Computed values

With r2SCAN+rVV10 shifted to the HSE06 gap, we obtain for C28H32N2Si2 (space group P-1) a calculated optical absorption onset relative to E_g of 0.09 eV, a direct absorption onset at α = 10 μm⁻¹ of 3.24 eV, an absorption coefficient at 589 nm from direct transitions of 0.00 per μm and an ideal solar cell efficiency for a 0.5 μm thick absorber with direct absorption only of 2.6 %. Calculations on NaHgSbS4 (space group I-4) (on the lattice of NaHgPS4) with DFT (PBEsol) yield a lowest ω_opt(Γ) (< 0 if imaginary) of 36.31 cm-1, a mean clamped-ion dielectric constant of 5.665, an orientationally averaged refractive index in the long-wavelength limit of 2.380 and a birefringence Δn (n_e − n_o) of -0.056. With r2SCAN+U, we obtain for Sr3YCrO6 (space group R-3c) a single-crystal elastic constant C11 of 193 GPa, a single-crystal elastic constant C12 of 72.2 GPa, a single-crystal elastic constant C13 of 57.3 GPa, a single-crystal elastic constant C33 of 296 GPa, a single-crystal elastic constant C44 of 65.9 GPa and a single-crystal elastic constant C14 of 9.0 GPa. With r2SCAN with spin–orbit coupling, we obtain for Ca2ScSbO6 (space group C2/m) a spin splitting ΔE_VB of 0.00 meV, an α (VB spin splitting) of 0.00 eV Å, a conduction-band spin splitting of 0.00 meV and a linear spin-splitting coefficient of the conduction band of 0.00 eV Å. Calculations on NaCl-type InAs with r2SCAN meta-GGA yield a V/N of 23.0 Å³/atom. When InAs (F-43m) is measured, the volume is 27.79 Å³/atom (diffraction). Calculations on CsGaS2-mC16 (space group C2/c) with r2SCAN meta-GGA yield a lowest ω_opt(Γ) (< 0 if imaginary) of 33.56 cm-1, a mean clamped-ion dielectric constant of 3.528 and an orientationally averaged refractive index in the long-wavelength limit of 1.878. Calculations on Mg6TiO8 (space group Fm-3m) with TASK (remark: doubtful) yield an electron band mass of 3.63 m_e. With HSE06 with spin–orbit coupling, we obtain for hole carriers in Sr2SiSe2S2 (space group P2_1/m) a thermoelectric power at 300 K and a carrier density of 1e+18 cm⁻³ of 595 uV/K, a thermoelectric power at 300 K and a carrier density of 1e+19 cm⁻³ of 397 uV/K, a thermoelectric power at 300 K and a carrier density of 1e+20 cm⁻³ of 202 uV/K and a thermoelectric power at 300 K and a carrier density of 1e+21 cm⁻³ of 49 uV/K. With r2SCAN+rVV10, we obtain for CaLa2ScSe4 (space group P2/m) a K_0 of 72 GPa. With r2SCAN meta-GGA, we obtain for CaY12Co6 (space group Im-3) a V/N of 25.8 Å³/atom. With PBE0, we obtain for a zinc–vacancy defect pair (Zn_Sn–Va_O) in rutile SnO2 a (+/0) CTL above the VBM of 1.08 eV. Calculations on Hf6NiSb2 (space group P-62m) with r2SCAN meta-GGA yield a single-crystal elastic constant C11 of 237 GPa, a single-crystal elastic constant C12 of 91.9 GPa, a single-crystal elastic constant C13 of 86.6 GPa, a single-crystal elastic constant C33 of 199 GPa and a single-crystal elastic constant C44 of 92.5 GPa. With HSE06 hybrid DFT, we obtain for Cs2Er2HfTe6 (space group C2/m) (remark: 4f levels left out) a calculated direct band gap of 2.01 eV, a calculated energy gap including spin-orbit interaction of 1.11 eV and a calculated lowest direct energy gap with spin–orbit effects of 1.64 eV. With r2SCAN+rVV10, we obtain for BaCuSbSe3 (space group P2_1/m) an E_hull of 47 meV atom⁻¹, a cohesive energy of 3.83 eV atom⁻¹, a ρ_calc of 5.76 g/cm3 and a DFT+SOC formation energy of -0.947 eV atom⁻¹. Calculations on scheelite-type EuVO4 with r2SCAN meta-GGA yield a μ_0M_s of 0.95 T. With r2SCAN meta-GGA, we obtain for Zr2AlN (space group R-3m) an absorptive part of the interband relative permittivity at 0.5 eV of 28, an absorptive part of the interband relative permittivity at 0.75 eV of 23, an absorptive part of the interband relative permittivity at 1 eV of 26, an absorptive part of the interband relative permittivity at 1.25 eV of 25, an absorptive part of the interband relative permittivity at 1.5 eV of 24 and an absorptive part of the interband relative permittivity at 2 eV of 23.